Q: What does DFT-r2SCAN give for Y2BC2 (I4/mmm)?
A: The volume per atom is 14.5 Å^3/atom.

Task: estimate the r2SCAN+rVV10 result for tetragonal AsGaGe₂ (#122).
Answer: volume per atom 22.9 Å^3/atom

Q: What does DFT-r2SCAN give for monoclinic Ca₃GeSiSr (#6)?
A: The volume per atom is 29.2 Å^3/atom.

Task: estimate the DFT-PBEsol result for orthorhombic Ba₂NaO (#67).
Answer: volume per atom 42.3 Å^3/atom

Task: estimate the r2SCAN+D3(BJ) result for α-O₂Pt (#186) (under biaxial strain of -2% in the (0001) plane).
Answer: volume per atom 11.6 Å^3/atom

Q: What does PET-OMat-S (machine-learned potential) give for tetragonal CaFe₂Si₂ (#139)?
A: The volume per atom is 15.4 Å^3/atom.

Task: estimate the DFT-r2SCAN result for orthorhombic AsGeRh₂ (#26).
Answer: volume per atom 15.3 Å^3/atom

Task: estimate the DFT-r2SCAN result for Sc21Ge13Si (Cmme) (no spin).
Answer: volume per atom 20.0 Å^3/atom

Q: What does DFT-r2SCAN give for tetragonal Al₂BaN₄Zn₂ (#83)?
A: The volume per atom is 12.5 Å^3/atom.

In experiments on Ga8RuU2 (P4/mmm), the volume is 18.53 Å³/atom (diffraction).
Q: What does DFT-r2SCAN give for tetragonal Ga₈RuU₂ (#123)?
A: The volume per atom is 18.6 Å^3/atom.

Q: What does r2SCAN+rVV10 give for triclinic C₁₆H₁₆O₄S (#2)?
A: The volume per atom is 9.2 Å^3/atom.

Q: What does DFT-r2SCAN give for monoclinic AlGe₆Y₂ (#12)?
A: The volume per atom is 20.2 Å^3/atom.

Task: estimate the r2SCAN+rVV10 result for NiIr3 (I4/mmm).
Answer: volume per atom 13.3 Å^3/atom

Q: What does r2SCAN+rVV10 give for AgHg2BSe4 (I-4)?
A: The volume per atom is 23.7 Å^3/atom.

When KAuCl4 (P21/c) is measured, the volume is 27.61 Å³/atom (diffraction).
Task: estimate the DFT-PBEsol result for KAuCl4 (C2/c).
Answer: volume per atom 27.4 Å^3/atom

Task: estimate the r2SCAN+rVV10 result for monoclinic Hg₂MnSe₆Ta₂ (#12).
Answer: volume per atom 26.2 Å^3/atom